First-principles data

When La3PdBr3 (#214) is calculated with a learned potential, quasi-harmonic to first order, at constant pressure, on a structure that the potential relaxed and DFT didn't, the constant-pressure heat capacity at room temperature from a machine-learning potential is 172.9 J/(mol K).
We ran DFT-PBEsol on cubic BaCl2 (Fm-3m) and found that its frequency of the lowest Γ-point optical mode (negative values denote imaginary frequencies) is 130.7 1/cm, its average linear thermal expansion coefficient at room temperature is 21.88 ×10⁻⁶ K⁻¹, its average Grüneisen parameter at room temperature is 1.749, its isobaric heat capacity at room temperature is 74.97 J/(mol K) and its entropy at 298.15 K is 122.37 J/(mol K). Experimentally, BaCl2 (Pnma) has a heat capacity of 75.1 J/(mol K) (298.15 K) and a standard entropy of 123.7 J/(mol K) (298.15 K, evaluated compilation).
When NaTlS2 (#194) (element: Na) is calculated with r2SCAN, harmonic, at constant volume, the harmonic vibrational heat capacity at 298 K calculated with r2SCAN is 94.8 J/(mol K).
When B2 OsSi is calculated with DFT-PBEsol, the average linear thermal expansion coefficient at room temperature is 7.250 ×10⁻⁶ K⁻¹, the average Grüneisen parameter at room temperature is 2.373, the isobaric heat capacity at room temperature is 45.14 J/(mol K) and the entropy at 298.15 K is 52.38 J/(mol K).
When HoPd2Si2 (#139) is calculated with r2SCAN, quasi-harmonic to first order, at constant pressure, with the electrons' part, if any, the r2SCAN isobaric heat capacity at room temperature is 118.5 J/(mol K).
When K3Co4F13 (#139) is calculated with PET-OMat, harmonic (on a structure that the potential relaxed and DFT didn't), the upper edge divided by lower edge of the lowest-frequency gap in the phonon spectrum computed with a machine-learning force field (1 without a gap) is 1.31, the vibrational zero-point energy calculated with a machine learning force field is 41.9 meV atom⁻¹, the S_vib (298 K, MLIP) is 562 J/(mol K) and the constant-volume heat capacity CV at 298 K (MLIP, harmonic approximation) is 444 J/(mol K).
When Mg4CuTl5 (#83) is calculated with PBEsol, quasi-harmonic to first order, at constant pressure, with the electrons' part, if any, the heat capacity at constant pressure at 300 K by PBEsol is 258 J/(mol K).
We ran r2SCAN+U, quasi-harmonic to first order, at constant pressure on FeAl3O6 (#146) and found that its r2SCAN+U isobaric heat capacity at room temperature is 170 J/(mol K).
We ran a learned potential, harmonic, on a structure that the potential relaxed and DFT didn't on WAlB MAB phase and found that its upper edge divided by lower edge of the lowest-frequency gap in the phonon spectrum computed with a machine-learning force field (1 without a gap) is 1.16, its vibrational zero-point energy calculated with a machine learning force field is 65.1 meV atom⁻¹ and its S_vib (298 K, MLIP) is 57.6 J/(mol K).
When gamma-ZrH (element: H) is calculated with a learned potential, harmonic, at constant volume, on a structure that the potential relaxed and DFT didn't, the constant-volume heat capacity CV at 298 K (MLIP, harmonic approximation) is 25.8 J/(mol K).
When Na3Cu7S7 (#160) is calculated with PET-MAD, harmonic (on a structure that the potential relaxed and DFT didn't), the upper edge divided by lower edge of the lowest-frequency gap in the phonon spectrum computed with a machine-learning force field (1 without a gap) is 1.11, the vibrational zero-point energy calculated with a machine learning force field is 34.2 meV atom⁻¹, the S_vib (298 K, MLIP) is 547 J/(mol K) and the constant-volume heat capacity CV at 298 K (MLIP, harmonic approximation) is 393 J/(mol K).
When hcp Ru (#194) (at 3 gigapascals) is calculated with DFT-PBEsol, the frequency of the lowest Γ-point optical mode (negative values denote imaginary frequencies) is 198.7 1/cm, the average linear thermal expansion coefficient at room temperature is 5.542 ×10⁻⁶ K⁻¹, the basal-plane linear expansion coefficient α⊥ at room temperature is 4.981 ×10⁻⁶ K⁻¹, the linear expansion coefficient α∥c at room temperature is 6.663 ×10⁻⁶ K⁻¹, the average Grüneisen parameter at room temperature is 2.059 and the isobaric heat capacity at room temperature is 23.68 J/(mol K). Experiment gives Ru (P63/mmc) at ambient pressure a linear thermal expansion coefficient of 8.7 10⁻⁶/K (along c, 300 K). Experiment gives Ru (hcp, P63/mmc) at ambient pressure a linear thermal expansion coefficient of 6.4 10⁻⁶/K, a linear thermal expansion coefficient of 6.7 10⁻⁶/K (in the basal plane, 300 K) and a heat capacity of 24.1 J/(mol K) (at 0 or 20 C, source inconsistent).